Simulation summary

According to r2SCAN meta-GGA, Gd₂MgO₆Pt (P2₁/c, no. 14) has a Neel temperature of 3.6 K, a mean field temperature of 5.2 K, a Curie Weiss temperature of -5.4 K, a magnon bandwidth of 0.41 meV and a fastest magnon speed of 0.14 km/s.
According to r2SCAN+U, CrMgO₅P (C2/c, no. 15) has a Neel temperature of 32 K, a mean field temperature of 95 K, a Curie Weiss temperature of -96 K, a magnon bandwidth of 16 meV, a fastest magnon speed of 8.2 km/s and a slowest magnon speed of 2.3 km/s.
When KCrF3 (I4/mcm) is measured, the Néel temperature is 46 K (magnetic susceptibility) and the Curie-Weiss temperature is 0 K (fitted 85-350 K). According to r2SCAN+U, tetragonal perovskite potassium chromium trifluoride has a Neel temperature of 95 K, a mean field temperature of 158 K, a Curie Weiss temperature of 125 K, a magnon bandwidth of 39 meV and a fastest magnon speed of 3.0 km/s.
At the r2SCAN+rVV10 level, CsCuGd₂S₄ (Cmcm, no. 63) shows a Neel temperature of 9.8 K, a mean field temperature of 15 K, a Curie Weiss temperature of -19 K, a magnon bandwidth of 1.2 meV, a fastest magnon speed of 0.59 km/s and a slowest magnon speed of 0.39 km/s.
At the r2SCAN meta-GGA level, AgBaO₈Se₂ (P-1, no. 2) shows a Neel temperature of 2.6 K, a mean field temperature of 4.0 K, a Curie Weiss temperature of -2.9 K, a magnon bandwidth of 2.5 meV, a fastest magnon speed of 1.4 km/s and a slowest magnon speed of 0.43 km/s.
According to r2SCAN+U, Na2CoCl4 (Pnma) (remark: Some of its fitted couplings may be false, so none of these values can be relied on) has a Neel temperature of 1.6 K, a mean field temperature of 2.3 K, a Curie Weiss temperature of 0.51 K, a magnon bandwidth of 0.62 meV, a fastest magnon speed of 0.19 km/s and a slowest magnon speed of 0.08 km/s.
According to r2SCAN+U+rVV10, Cs₆FeO₅Zn (Cm, no. 8) has a Neel temperature of 0.75 K, a mean field temperature of 1.8 K, a Curie Weiss temperature of -1.8 K, a magnon bandwidth of 0.23 meV and a fastest magnon speed of 0.19 km/s.
According to r2SCAN meta-GGA, Gd₂Na₂O₁₀Ti₃ (I4/mmm, no. 139) has a Neel temperature of 2.0 K, a mean field temperature of 3.6 K, a Curie Weiss temperature of -4.8 K, a magnon bandwidth of 0.27 meV and a fastest magnon speed of 0.11 km/s.
According to r2SCAN+rVV10, Bi₂ClCrSe₄ (C2/m, no. 12) has a Neel temperature of 87 K, a mean field temperature of 166 K, a Curie Weiss temperature of 102 K, a magnon bandwidth of 52 meV, a fastest magnon speed of 6.9 km/s and a slowest magnon speed of 3.6 km/s.
At the r2SCAN+U level, MnO₅PV (P-1, no. 2) shows a Neel temperature of 63 K, a mean field temperature of 135 K, a Curie Weiss temperature of -96 K, a magnon bandwidth of 31 meV, a fastest magnon speed of 6.7 km/s and a slowest magnon speed of 1.8 km/s.
In experiments on FeVO4 (P-1), the Néel temperature is 22 K (Mössbauer). According to r2SCAN+U, iron vanadate (I-4, no. 82) has a Neel temperature of 18 K, a mean field temperature of 40 K, a Curie Weiss temperature of -111 K, a magnon bandwidth of 7.8 meV, a fastest magnon speed of 4.8 km/s and a slowest magnon speed of 0.84 km/s.
According to r2SCAN+U+rVV10, Cl₈Mn₃V (R-3m, no. 166) has a Neel temperature of 19 K, a mean field temperature of 37 K, a Curie Weiss temperature of -23 K, a magnon bandwidth of 9.3 meV, a fastest magnon speed of 0.41 km/s and a slowest magnon speed of 0.23 km/s.
At the r2SCAN+rVV10 level, C₆H₁₂Cl₂MnN₄O₂ (P2₁/c, no. 14) shows a Neel temperature of 1.7 K, a mean field temperature of 4.2 K, a Curie Weiss temperature of -4.2 K, a magnon bandwidth of 0.43 meV and a fastest magnon speed of 0.30 km/s.
According to r2SCAN+U, F₆MoY (R-3, no. 148) has a Neel temperature of 0.72 K, a mean field temperature of 1.2 K, a Curie Weiss temperature of -3.0 K, a magnon bandwidth of 0.37 meV, a fastest magnon speed of 0.27 km/s and a slowest magnon speed of 0.07 km/s.
According to r2SCAN+U, CoO₃Zn (P-1, no. 2) has a Neel temperature of 28 K, a mean field temperature of 45 K, a Curie Weiss temperature of -32 K, a magnon bandwidth of 28 meV, a fastest magnon speed of 8.9 km/s and a slowest magnon speed of 2.7 km/s.
In the lab, Sr2NiWO6 (I4/m) shows a Néel temperature of 54 K (bulk material) and a Curie-Weiss temperature of -92.8 K (fitted from 200 to 300 K, from the magnetic susceptibility, on a polycrystal). At the r2SCAN+U level, Sr2NiWO6 (I4/m) shows a Neel temperature of 35 K, a mean field temperature of 48 K, a Curie Weiss temperature of -54 K, a magnon bandwidth of 13 meV and a fastest magnon speed of 9.2 km/s.
At the r2SCAN+rVV10 level, C₆H₃FeN₂O₅ (C2/c, no. 15) shows a Neel temperature of 51 K, a mean field temperature of 88 K, a Curie Weiss temperature of -97 K, a magnon bandwidth of 11 meV, a fastest magnon speed of 3.8 km/s and a slowest magnon speed of 2.0 km/s.
According to r2SCAN+U, CrO₉V₃ (C2/c, no. 15) has a Neel temperature of 6.5 K, a mean field temperature of 9.0 K, a Curie Weiss temperature of -11 K, a magnon bandwidth of 1.9 meV, a fastest magnon speed of 1.0 km/s and a slowest magnon speed of 0.60 km/s.
According to r2SCAN+U, O₅TaW (C2/c, no. 15) has a Neel temperature of 15 K, a mean field temperature of 29 K, a Curie Weiss temperature of -26 K, a magnon bandwidth of 15 meV, a fastest magnon speed of 7.3 km/s and a slowest magnon speed of 1.9 km/s.
At the r2SCAN+U level, Ac₂Ba₂Mn₄O₁₁ (Cmmm, no. 65) shows a Neel temperature of 211 K, a mean field temperature of 362 K, a Curie Weiss temperature of 302 K, a magnon bandwidth of 88 meV, a fastest magnon speed of 5.4 km/s and a slowest magnon speed of 2.6 km/s.